Computed values

According to PBE0, Ba5Pb11F32 [Pm] has a volume of 17.2 Å³/atom.

At the r2SCAN+U level, LiFe(SeO3)2 [I-42d] shows a max. AM spin splitting of 0.11 eV, an average altermagnetic (AM) splitting of opposite-spin bands of 0.014 eV and an energy gain of the most stable altermagnetic configuration over the lowest non-altermagnetic one of 3.1 meV per magnetic atom.

At the r2SCAN meta-GGA level, UNb4N5 [P6_3/mmc] shows a formation energy of -1.34 eV/atom.

Measurements on Ag (Fm-3m) at ambient pressure find a volume of 16.87 Å³/atom (diffraction). According to DFT (PBEsol), Ag [Fm-3m] (at 10 GPa) has a volume of 15.5 Å³/atom.

Experiment gives BiTeI (P3m1) a formation enthalpy of -82.58 kJ/mol (298 K, EMF data of Aliev and Babanly 2008). At the r2SCAN+rVV10 level, BiTeI [Pnma] shows a formation energy of -0.37 eV/atom.

At the r2SCAN meta-GGA level, CoAl4 [I4/m] shows a ρλ along the c-axis of 9.835 10⁻¹⁶ Ω m².

According to DFT (PBE), the Sn2GeSeTe2 (11-20) surface [P3m1] (8.7 Å film) has a nearest-neighbor distance averaged over all atoms of 2.805 Å, a separation of the film's two opposite outermost atomic planes of 6.809 Å and a shortest interatomic distance of 2.609 Å.

When CaAl2Si2 (P-3m1) is measured, a = 4.13, c = 7.145 Å (diffraction). At the DFT (PBEsol) level, CaAl2Si2 [P-3m1] shows a density of 2.425 g/cm^3, a nearest-neighbor distance averaged over all atoms of 2.599 Å, an a-axis length of 4.127 Å, a unit cell dimension c of 6.971 Å and an avg. NN distance at the Ca site (6 neighbors) of 2.997 Å.

At the DFT-LDA level, luzonite-type InGa3P4 [P-43m] shows a harmonic mean of the directional hole effective masses of 0.201 mₑ and a mixing energy relative to InP and GaP in the F-43m structure of 21.13 meV atom⁻¹.

At the DFT (PBE) level, Mo3Ag [P4/mmm] shows a formation energy of 0.42 eV/atom.

At the r2SCAN meta-GGA level, AgInSiTe4 [I-4] shows a total magnetic moment per atom of 0.00 μ_B/atom.

At the r2SCAN meta-GGA level, NdLuO2Se [Pnnm] shows a bulk modulus B of 115 GPa.

According to r2SCAN+D4, (NH2S2Cl)2(S2Cl2)(Cl2)2 [C2] has a density of 1.93 g/cm^3.

At the r2SCAN meta-GGA level, Y2FeSi2 [C2/m] shows a density of 4.94 g/cm^3, a formation energy with respect to competing phases of 25 meV atom⁻¹, a crystal binding energy relative to isolated atoms of 5.14 eV/atom and an electronic density of states at the Fermi level N(E_F) of 0.37 per eV per atom.

According to DFT (PBE), BeZnS2 [P-4m2] has a bulk modulus B of 81 GPa.

At the DFT (PBE) level, LiCoNi3Si3 [R3] shows a volume of 11.0 Å³/atom.

When YAgTe2 (P3m1) is measured, the density is 6.6 g/cm³ (trigonal, CuScS2 type, X-ray). According to r2SCAN+rVV10, YAgTe2 [P3m1] has a density of 5.99 g/cm^3 and a crystal binding energy relative to isolated atoms of 4.18 eV/atom.

According to DFT (PBEsol), delafossite CuAlO2 [R-3m] (at 12 GPa) has a static refractive index n(0) averaged over directions of 2.412 and a birefringence (n_e − n_o) of -0.398.

According to r2SCAN+rVV10, HSi2O3Cl [R3] has a volume of 16.8 Å³/atom.

At the r2SCAN+rVV10 level, Sc3CuN [R-3c] shows a density of 4.38 g/cm^3, a formation energy with respect to competing phases of -1 meV atom⁻¹, a crystal binding energy relative to isolated atoms of 5.34 eV/atom and an electronic density of states at the Fermi level N(E_F) of 0.72 per eV per atom.

In the lab, La2CrO6 (C2/c) shows a band gap of 2.39 eV (powder, diffuse reflectance absorption edge). At the HSE06 hybrid DFT level, La2CrO6 [I-42m] shows a calculated smallest direct band-gap energy E_g,dir of 3.90 eV.

At the r2SCAN meta-GGA level, Nb3C2S2 [R-3m] shows a density of 5.76 g/cm^3, a crystal binding energy relative to isolated atoms of 6.66 eV/atom and an electronic density of states at the Fermi level N(E_F) of 0.466 per eV per atom.

At the DFT-LDA level, KMgBi [P4/nmm] shows a harmonic mean of the directional hole effective masses of 0.424 mₑ, a shear modulus (VRH average) of 15.17 GPa, a Hill Young's modulus E_H of 38.11 GPa, a C11 of 58.36 GPa and a C12 of 9.78 GPa.

At the r2SCAN with independent particles and HSE06's gap, where absorption reaches 1 per μm level, TiSnO3 [P-31m] (remark: by direct transitions alone, 0.39 eV above the indirect gap) shows an E(α = 1 μm⁻¹) of 3.55 eV.